Electron affinity
- V: 0.53 eV
- Cr: 0.68 eV
- Mn: no stable anion
- Fe: 0.15 eV